Calculated properties

When CuSn₄ in Ccce is calculated with PET-MAD-S 1.6 (machine-learned potential) (remark: doubtful), the heat of formation is 0.11 eV atom⁻¹.
We ran r2SCAN meta-GGA on Pd₄Au₃Al₂ in C2/m and found that its heat of formation is -0.48 eV atom⁻¹.
We ran r2SCAN meta-GGA on BaCa2O3 in P-3m1 and found that its heat of formation is -2.98 eV atom⁻¹.
Measurements on Nd3S4 (I-43d) find a formation enthalpy of -388 kcal/mol, or -2.4 eV/atom (298 K). When Nd₃S₄ in I-43d is calculated with r2SCAN meta-GGA, the heat of formation is -2.33 eV atom⁻¹.
We ran r2SCAN+rVV10 on PbZn₃Se₃Te in R3m and found that its heat of formation is -0.60 eV atom⁻¹.
We ran GGA-PBEsol on La₃AuN₃ in P4/mmm and found that its heat of formation is -1.24 eV atom⁻¹.
When YSb (Fm-3m) is measured, the formation enthalpy is -249.3 kJ/mol (powder, high-temperature direct synthesis calorimetry). We ran PET-MAD-S 1.6 (machine-learned potential) on CsCl-type yttrium monoantimonide in Pm-3m and found that its heat of formation is -0.97 eV atom⁻¹.
When Ba₂Ag₃Al₅ in Ibam is calculated with r2SCAN meta-GGA, the heat of formation is -0.24 eV atom⁻¹.
When K₃BaPu₂O₉ in Cm is calculated with r2SCAN meta-GGA, the heat of formation is -2.48 eV atom⁻¹.
We ran r2SCAN meta-GGA on Sc₂ZrTiO in P4/mmm and found that its heat of formation is -1.22 eV atom⁻¹.
When CuC₂NH₂Br in P-1 is calculated with r2SCAN+rVV10, the heat of formation is -0.10 eV atom⁻¹.
When Zr₂Rh₂AsP in P-4m2 is calculated with RPA@r2SCAN, the heat of formation is -1.06 eV atom⁻¹.
In experiments on SnO2 (tetragonal, P42/mnm), the formation enthalpy is -580.7 kJ/mol (298 K). When tin(IV) oxide in I4/m is calculated with r2SCAN+rVV10, the heat of formation is -1.82 eV atom⁻¹.
When Rb2Ag2SnSe4 in C222 is calculated with GGA-PBEsol, the heat of formation is -0.57 eV atom⁻¹.
We ran r2SCAN meta-GGA on Ba₂CaReO₆ in Fm-3m and found that its heat of formation is -2.78 eV atom⁻¹.
We ran HSE06+D3 on Sc2TeS2 in Immm and found that its heat of formation is -1.92 eV atom⁻¹.